Calculated properties

MoFe2Ge3 in Pmc21 was studied in DFT (r2SCAN), where its states at the Fermi level equals 0.37 per eV per atom.

SrCu(SeO3)2 in C2/c (at 300 K) was studied in DFT (r2SCAN), where its lattice thermal conductivity within one 100 nm grain (a) equals 1.6 W/(m K), its lattice thermal conductivity within one 100 nm grain (b) equals 3.0 W/(m K) and its lattice thermal conductivity within one 100 nm grain (c) equals 2.1 W/(m K).

Ta2Si in I4/mcm was studied in DFT (r2SCAN), where its work of adhesion to Mg(0001) by r2SCAN equals 2.64 J/m².

BaGe2 in P6/mmm, #191 was studied in DFT-LDA, where its density of states within about 0.2 eV of the Fermi level equals 0.430 states/eV per atom, its shear modulus (Hill average) equals 16.28 GPa, its Young's modulus (Hill average) equals 43.81 GPa, its elastic constant C11 equals 67.50 GPa, its elastic constant C12 equals 57.17 GPa and its elastic constant C13 equals 27.06 GPa.

Free carriers (electrons) in rhombohedral GeTe was studied in r2SCAN + SOC (remark: The undoped crystal's own electrons and holes change the coefficient by 10 μV/K or more up to 10¹⁸ per cm³ at 600 K and up to 10¹⁹ at 900 K, and the second set's often at heavier doping and lower temperature too. Those values hang on the gap, and on giving electrons and holes the same relaxation time. r2SCAN usually makes a gap too narrow. HSE06 gives these bands a gap of 0.61 eV), where its Seebeck coefficient at 900 K (doping 1e+18 per cm³) equals -44 μV/K, its Seebeck coefficient at 900 K (doping 1e+19 per cm³) equals -263 μV/K, its Seebeck coefficient at 900 K (doping 1e+20 per cm³) equals -303 μV/K and its Seebeck coefficient at 900 K (doping 1e+21 per cm³) equals -179 μV/K.

TiFeCoSi in F-43m, #216 was studied in BEEF-vdW, where its computed band gap equals 0.00 eV.

Y3SbTe2 in P-3m1, #164 was studied in r2SCAN+rVV10, where its nearest neighbours (Y–Sb) equals 3.04 Å and its nearest neighbours (Y–Te) equals 3.08 Å.

the ZrRuIrGa (1 1 1) surface in F-43m, #216 (Zr-terminated, with Ir beneath and, on the other side, Ru-terminated, with Ga beneath) was studied in DFT (r2SCAN), where its mean surface energy equals 2.58 J/m² and its mean tensile surface stress averaged over directions equals 3.3 N/m.

Rb5SbO5 in C2 was studied in DFT (r2SCAN), where its energy above hull equals 56 meV/atom, its cohesive energy equals 3.36 eV/atom, its density equals 4.42 g/cm³ and its formation energy with spin-orbit coupling equals -1.497 eV/atom.

CdIn2GeN4 in Cmc21 was studied in DFT (r2SCAN), where its electronic permittivity by r2SCAN equals 7.95.

Within DFT (r2SCAN), MnPt3 in I4/mmm is found to have an absorption of a small sphere in water (400 to 700 nm) of 11 μm²/μm³ and an absorption of a small sphere in water (700 to 1350 nm) of 3.6 μm²/μm³.

HfInBiSe in P-3m1 was studied in r2SCAN+rVV10, where its volume equals 27.7 Å³ per atom.

Sm2Ti2O5S2 in I4/mmm, #139 was studied in DFT (r2SCAN), where its electron density of states mass equals 2.1 m_e, its effective density of conduction states at 300 K equals 7.5e+19 per cm³, its distance to the next conduction band equals 0.02 eV, its hole mass equals 0.73 m_e, its hole density of states mass equals 2.4 m_e and its effective density of valence states at 300 K equals 9.4e+19 per cm³.

Within r2SCAN+rVV10, P3221 SiO2(10-10) on Pnma GdAlO3(001) is found to have a shortest distance across of 1.60 Å.

CsNa2F3 in Immm was studied in HSE06+BSE, where its binding energy of the lowest direct exciton equals 1.515 eV, its energy of the lowest bright exciton equals 6.265 eV and its refractive index at 589 nm with excitons equals 1.545.

Ga3Al2P3S3 in Pmm2, #25 was studied in DFT (r2SCAN), where its strongest infrared line equals 517 cm-1, its strongest infrared line's intensity equals 863 km/mol, its total infrared intensity equals 4497 km/mol and its highest polar longitudinal frequency equals 552 cm-1.

anatase HfO2 in I41/amd was studied in BEEF-vdW, where its volume equals 14.2 Å³ per atom. When HfO2 (P21/c) is measured, the volume is 11.53 Å³/atom (diffraction).

Within r2SCAN+U, Sr6Co5O15 in C2 is found to have a highest phonon frequency of 681 cm-1, a mean phonon frequency of 343 cm-1, a Debye temperature of the mean phonon frequency of 659 K, a widest phonon gap of 0 cm-1, a zero point energy of 63.9 meV/atom and an isochoric specific heat at 298 K of 0.475 J/(g K).

Within hybrid DFT (HSE06), Ni2P3O10 in P21/m, #11 is found to have a computed band gap of 1.17 eV.

Within DD-r2SCANH, Al2SiO5 in Pnnm is found to have a computed band gap of 9.12 eV. Experiment gives it a band gap of 9.2 eV (andalusite, 300 K, normal-incidence specular reflectance).

The (01-13) surface of Fe7Ni2 in P-3m1 was studied in DFT (r2SCAN), where its adsorption energy of whole CH4 in r2SCAN equals -0.05 eV.

Within DFT (r2SCAN), Tm2Cu2O5 in Pna21, #33 is found to have an electron effective mass of 9.50 electron masses.

Within hybrid DFT (HSE06), AgBi3O6 in P2/m, #10 is found to have a computed least direct gap of 1.65 eV, a computed band gap with spin-orbit coupling of 1.48 eV and a computed least direct gap with spin-orbit coupling of 1.61 eV.

the SrNi3Ge2 (10-10) surface in P63/mmc, #194 (NiGe-terminated, with NiGe beneath) was studied in DFT (r2SCAN), where its work function equals 4.44 eV.

Within DFT (r2SCAN), Au12Zn5Al2 in C2/m is found to have a field gradient Vzz (Al) of 2.14 ×10²¹ V/m², a field gradient's asymmetry (Al) of 0.19, a quadrupole coupling size (Al) of 7.57 MHz and a highest NQR line (Al) of 2.26 MHz.

HfIrGe in Pnma, #62 was studied in DFT (r2SCAN), where its electrons per atom (filled shells, Ge 4p) equals 3.0 and its band centre from the Fermi level (filled shells, Ge 4p) equals -4.43 eV.

Within hybrid DFT (HSE06), AgBSe2 in Cc, #9 is found to have a lowest optical phonon at the zone centre (negative if imaginary) of 27.28 cm⁻¹.

Zr2PdAl2 in P4/mbm was studied in DFT (r2SCAN) (remark: elastically unstable), where its elastic constant (C11) equals 93.1 GPa, its elastic constant (C12) equals 214 GPa, its elastic constant (C13) equals 84.2 GPa, its elastic constant (C33) equals 194 GPa, its elastic constant (C44) equals 98.6 GPa and its elastic constant (C66) equals 68.3 GPa.

Within DFT (r2SCAN), ScZr2TaC4 in P2/m, #10 is found to have a states at Fermi level with spin-orbit coupling of 0.14 per eV per atom and a cohesive energy with spin-orbit coupling of 7.53 eV/atom.

Within DFT (r2SCAN), Sr2InF7 in P21/c, #14 is found to have a highest phonon frequency of 481 cm-1, a highest longitudinal phonon frequency at gamma of 481 cm-1, a mean phonon frequency of 240 cm-1, a Debye temperature of the mean phonon frequency of 460 K, a widest phonon gap of 0 cm-1 and a zero point energy of 44.6 meV/atom.

LaIn2Sn in P4/mmm, #123 was studied in DFT (r2SCAN), where its interband ε2 (3 eV) equals 10 and its interband ε2 (5 eV) equals 7.7.

Within DFT (PBEsol), ZnTa2O6 in P42/mnm, #136 (+3% strain applied along the [001] axis) is found to have a static dielectric constant of 46.2. Experimentally, unstrained ZnTa2O6 (Pbcn) has a static permittivity of 38 (ceramic, microwave frequency).